{"compound": "Mn₂IrRh₂PtAl₂", "space_group": "No. 115", "system": "P4̄m2-type order, 33% pairs of dissimilar atoms", "method": "HSEsol", "magnetic moment [μB per atom]": 1.2}
{"compound": "quaternary Heusler MnFeNiGa", "space_group": "F-43m", "lab value": "saturation moment per atom = 0.8625 μB (5 K, SQUID magnetometry)", "method": "DFT-r2SCAN", "magnetic moment [μB per atom]": 1.0}